Computed values

r2SCAN+U run on MgCoP4O12 (space group C2/c) finished: highest phonon frequency = 1379 cm-1, highest longitudinal phonon frequency at gamma = 1372 cm-1, mean phonon frequency = 530 cm-1, Debye temperature of the mean phonon frequency = 1017 K, widest phonon gap = 102 cm-1, zero point energy = 98.6 meV/atom
r2SCAN+rVV10 run on 4H-tin diselenide finished: highest phonon frequency = 259 cm-1, mean phonon frequency = 138 cm-1, Debye temperature of the mean phonon frequency = 264 K, widest phonon gap = 0 cm-1, zero point energy = 25.6 meV/atom, isochoric specific heat at 298 K = 0.259 J/(g K) [experiment: SnSe2 (1T, CdI2-type, P-3m1): Debye temperature = 180 K (powder, calorimetric, low-temperature heat capacity)]
r2SCAN+U run on CaMnFeF6 (space group P42nm) finished: highest phonon frequency = 509 cm-1, highest longitudinal phonon frequency at gamma = 509 cm-1, mean phonon frequency = 245 cm-1, Debye temperature of the mean phonon frequency = 470 K, widest phonon gap = 0 cm-1, zero point energy = 45.6 meV/atom
r2SCAN meta-GGA run on BaLa2(Te3O8)(TeO3)2 (space group C2/c) finished: highest phonon frequency = 815 cm-1, highest longitudinal phonon frequency at gamma = 815 cm-1, mean phonon frequency = 307 cm-1, Debye temperature of the mean phonon frequency = 590 K, widest phonon gap = 140 cm-1, zero point energy = 57.2 meV/atom